First-principles data

| Crystal | Symmetry | System | Functional | Volume [Å³/atom] | experimental value |
|---|---|---|---|---|---|
| strontium zinc nitride (Sr<sub>2</sub>ZnN<sub>2</sub>) | I4/mmm | - | GGA-PBEsol | 18 | volume 19.24 Å³/atom (diffraction) |
| 1T-lithium titanium disulfide | P-3m1 | biaxially strained by +0.8% in the (11-20) plane | GGA-PBE | 16 | unstrained LiTiS2 (P-3m1): volume 16.03 Å³/atom (diffraction) |
| rubidium manganese telluride (RbMnTe<sub>2</sub>) | I-4m2 | - | r²SCAN | 36 | - |
| ordered Ta<sub>0.5</sub>Nb<sub>0.5</sub>W | P4/mmm | - | MACE-MPA-0 (machine-learned potential) | 17 | - |
| barium silver sulfide (BaAg<sub>2</sub>S<sub>2</sub>) | I4/mmm | - | GGA-PBEsol | 22 | BaAg2S2 (P-3m1): volume 23.97 Å³/atom (diffraction) |
| PdTeBrCl | P-1 | - | r2SCAN+rVV10 | 25 | - |
| BeO | Fm-3m | - | LDA | 6 | BeO (P63mc): volume 6.90 Å³/atom (diffraction) |
| Ba<sub>3</sub>SrN<sub>2</sub>Br<sub>2</sub> | Pm | - | GGA-PBEsol | 27 | - |
| CsAu (cesium auride) | Pm-3m | at a pressure of 3 GPa | LDA+SOC | 30 | CsAu (Pm-3m) at ambient pressure: volume 38.71 Å³/atom (diffraction) |
| scandium iron nitride (ScFe<sub>3</sub>N) | P4/mmm | - | r²SCAN | 12 | - |
| monoclinic sodium yttrium chloride | - | - | r2SCAN+rVV10 | 24 | volume 25.23 Å³/atom (293 K, diffraction) |
| Zn2SeS | I-42d | - | HSEsol | 21 | - |